Simulation summary

## Pb3SSeTe [I4mm]
r2SCAN results
volume: 31.0 Å³/atom

## Rh2(TeO3)3 [P63/m]
r2SCAN results
volume: 15.4 Å³/atom

## SnCl₃Br [#31]
HSE06+D3 results
volume: 36.8 Å³/atom

## Ru₃₄AlO₂ [#166]
r2SCAN results
volume: 13.1 Å³/atom

## Au₇Ni₂ [#162], uniaxial strain ∥ [11̄00]: -0.5%
HSE06 results
volume: 16.1 Å³/atom

## HgB₂C₈N₈ [#164]
PET-MAD-S 1.6+D3(BJ) (machine-learned potential) results
volume: 16.8 Å³/atom

## Ra₂CeAmO₆ [#225]
r2SCAN results
volume: 17.7 Å³/atom

## V5Si3 [I4/mcm]
PBEsol results
volume: 12.7 Å³/atom
observed: volume = 13.21 Å³/atom (diffraction)

## Mg2Mo4NiRh5 [I4/mmm], -2% biaxial strain in the (001) plane
PBEsol results
volume: 13.9 Å³/atom

## Be₃HgTe₄ [#215], -3% biaxial strain parallel to (110)
LDA results
volume: 23.3 Å³/atom

## CaY3Mg8 [P3m1]
r2SCAN results
volume: 26.5 Å³/atom

## Th₂AlSi₂ [#71]
r2SCAN results
volume: 22.3 Å³/atom